MgZnAl4O8 [F-43m] by MACE-MPA-0+D3(BJ) (machine-learned potential) => lowest optical phonon at the zone centre (negative if imaginary) 198.7 cm⁻¹
MoGeSi [Fdd2] by PBEsol => lowest optical phonon at the zone centre (negative if imaginary) 123.7 cm⁻¹
Rb2Te [Fm-3m], constrained to the K2Te lattice by PBEsol => lowest optical phonon at the zone centre (negative if imaginary) 86.20 cm⁻¹, mean electronic relative permittivity 3.625, long-wavelength refractive index (mean over directions) 1.904, birefringence (extraordinary less ordinary index) 0.000
KLaCr2O6 [P4/mmm], external pressure of 2 GPa by PET-OMat-S (machine-learned potential) => lowest optical phonon at the zone centre (negative if imaginary) 105.4 cm⁻¹
Pb6S5Se [C2/m] by PBEsol => lowest optical phonon at the zone centre (negative if imaginary) 38.37 cm⁻¹
zinc-blende AlAs, +2% (111) biaxial strain by PBEsol => lowest optical phonon at the zone centre (negative if imaginary) 338.6 cm⁻¹, mean lattice thermal conductivity at 300 K 68.94 W/(m K), lattice thermal conductivity across the c axis at 300 K 68.64 W/(m K), lattice thermal conductivity along the c axis at 300 K 69.53 W/(m K), mean lattice thermal conductivity at 300 K with a single isotope of each element 68.94 W/(m K); vs experiment: unstrained AlAs (F-43m): thermal conductivity = 0.8 W/(cm K), or 80 W/(m K) (300 K), thermal conductivity = 84 W/(m K) (bulk, approximate value); unstrained AlAs (zincblende, F-43m): thermal conductivity = 91 W/(m K) (298 K)
HfSiC2 [P-4m2] by PBEsol => lowest optical phonon at the zone centre (negative if imaginary) 212.7 cm⁻¹
W2Mo [P-3m1] by PBEsol => lowest optical phonon at the zone centre (negative if imaginary) 158.9 cm⁻¹, resistivity from phonons at 300 K (in the basal plane) 5.372 μΩ cm, resistivity from phonons at 300 K (along c) 5.219 μΩ cm, electron-phonon coupling constant λ 0.324, electrons' mean free path at 300 K 15.39 nm
ordered Ta0.5Nb0.5Al [Fm-3m], constrained to the TaNbMo2 lattice by PBEsol => lowest optical phonon at the zone centre (negative if imaginary) 109.3 cm⁻¹
α-Ti by spline MEAM (force field) => lowest optical phonon at the zone centre (negative if imaginary) 138.6 cm⁻¹
MoAg [Pmma] by MACE-MPA-0 (machine-learned potential) => lowest optical phonon at the zone centre (negative if imaginary) -51.31 cm⁻¹
WNb3 [P4/mmm] by MACE-MPA-0 (machine-learned potential) => lowest optical phonon at the zone centre (negative if imaginary) 107.0 cm⁻¹
α-MoB2 [P6/mmm], at 4 GPa by PET-MAD-S 1.6 (machine-learned potential) => lowest optical phonon at the zone centre (negative if imaginary) 328.9 cm⁻¹
layered LiCoO2 [R-3m], -3% biaxial strain in the (10-10) plane by PBEsol => lowest optical phonon at the zone centre (negative if imaginary) 257.2 cm⁻¹, mean lattice thermal conductivity at 300 K 36.83 W/(m K), lattice thermal conductivity across the c axis at 300 K 49.97 W/(m K), mean lattice thermal conductivity at 300 K with a single isotope of each element 37.65 W/(m K); vs experiment: unstrained LiCoO2 (R-3m): thermal conductivity = 4 W/(m K) (polycrystal, 280 K, steady-state)
Nb4Ru2CN [P-3m1] by PET-MAD-S 1.6 (machine-learned potential) => lowest optical phonon at the zone centre (negative if imaginary) 35.35 cm⁻¹
NaHF2 [R-3m], external pressure of 6 GPa by LDA => lowest optical phonon at the zone centre (negative if imaginary) 199.0 cm⁻¹
ordered AlP0.75As0.25 [R3m] by PBEsol => lowest optical phonon at the zone centre (negative if imaginary) 67.28 cm⁻¹, mean lattice thermal conductivity at 300 K 44.22 W/(m K), lattice thermal conductivity across the c axis at 300 K 52.81 W/(m K), mean lattice thermal conductivity at 300 K with a single isotope of each element 44.22 W/(m K)
AlB2-type YB2 by PBE => lowest optical phonon at the zone centre (negative if imaginary) 347.3 cm⁻¹
IrRhPt2 [P3m1] by PBEsol => lowest optical phonon at the zone centre (negative if imaginary) 56.56 cm⁻¹, resistivity from phonons at 300 K (in the basal plane) 10.94 μΩ cm, resistivity from phonons at 300 K (along c) 21.34 μΩ cm, electron-phonon coupling constant λ 0.504, electrons' mean free path at 300 K 4.628 nm
GePbC2 [P-4m2] by PET-MAD-S 1.6+D3(BJ) (machine-learned potential) => lowest optical phonon at the zone centre (negative if imaginary) 137.2 cm⁻¹, mean lattice thermal conductivity at 300 K 78.56 W/(m K), lattice thermal conductivity across the c axis at 300 K 89.99 W/(m K), lattice thermal conductivity along the c axis at 300 K 55.71 W/(m K), mean lattice thermal conductivity at 300 K with a single isotope of each element 99.30 W/(m K)
ordered Rb0.5K0.5Cl [P4/mmm], under uniaxial strain of +1.5% in the [100] direction, other dimensions fixed by r2SCAN => lowest optical phonon at the zone centre (negative if imaginary) 46.49 cm⁻¹, mean electronic relative permittivity 2.227, long-wavelength refractive index (mean over directions) 1.492
δ-TiH2, external pressure of 6 GPa by PBE => lowest optical phonon at the zone centre (negative if imaginary) 1169 cm⁻¹
TiNbRu2 [P4/mmm] by MACE-MPA-0 (machine-learned potential) => lowest optical phonon at the zone centre (negative if imaginary) 108.0 cm⁻¹
LiBPbO4 [I-4], constrained to the LiBGeO4 lattice by PBEsol => lowest optical phonon at the zone centre (negative if imaginary) 140.8 cm⁻¹
cubic TaC, +1.6% (001) biaxial strain by PBEsol => lowest optical phonon at the zone centre (negative if imaginary) 507.5 cm⁻¹, resistivity from phonons at 300 K (in the basal plane) 20.06 μΩ cm, resistivity from phonons at 300 K (along c) 15.00 μΩ cm, electron-phonon coupling constant λ 0.872, electrons' mean free path at 300 K 4.030 nm; vs experiment: unstrained TaC (Fm-3m): electron–phonon coupling constant = 0.62; unstrained TaC (fcc, Fm-3m): resistivity = 30 μΩ cm (pyrolytic deposit), resistivity = 30 μΩ cm (293 K)
L12 LaPd3 by r2SCAN => lowest optical phonon at the zone centre (negative if imaginary) 94.24 cm⁻¹, electron-phonon coupling constant λ 0.123, electrons' mean free path at 300 K 25.99 nm
hexagonal NbB2, +1% (11-20) biaxial strain by PBEsol => lowest optical phonon at the zone centre (negative if imaginary) 410.3 cm⁻¹, electron-phonon coupling constant λ 0.717, electrons' mean free path at 300 K 7.047 nm; vs experiment: unstrained NbB2 (P6/mmm): electron–phonon coupling constant = 0.36 (polycrystal, by McMillan's formula, McMillan formula from calorimetric Tc and Debye temperature)
MgF2 [Imma], input structure in space group C2/m by PBE => lowest optical phonon at the zone centre (negative if imaginary) 42.74 cm⁻¹, mean electronic relative permittivity 1.588; vs experiment: MgF2 (rutile, P42/mnm): electronic permittivity = 1.9
InGa2P2As [P3m1] by PBEsol => lowest optical phonon at the zone centre (negative if imaginary) 53.15 cm⁻¹, mean lattice thermal conductivity at 300 K 29.61 W/(m K), lattice thermal conductivity across the c axis at 300 K 31.62 W/(m K), lattice thermal conductivity along the c axis at 300 K 25.60 W/(m K), mean lattice thermal conductivity at 300 K with a single isotope of each element 30.17 W/(m K)
CsCl-type RuSi [Pm-3m], +0.75% uniaxial deformation along [110] by PET-OMAD-S (machine-learned potential) => lowest optical phonon at the zone centre (negative if imaginary) 225.4 cm⁻¹
Bi2CoFeO6 [R3] by MACE-MPA-0 (machine-learned potential) => lowest optical phonon at the zone centre (negative if imaginary) 66.40 cm⁻¹
LiBeAs [P4/nmm] by PBEsol => lowest optical phonon at the zone centre (negative if imaginary) 112.0 cm⁻¹, mean lattice thermal conductivity at 300 K 10.07 W/(m K), lattice thermal conductivity across the c axis at 300 K 12.59 W/(m K), mean lattice thermal conductivity at 300 K with a single isotope of each element 10.10 W/(m K)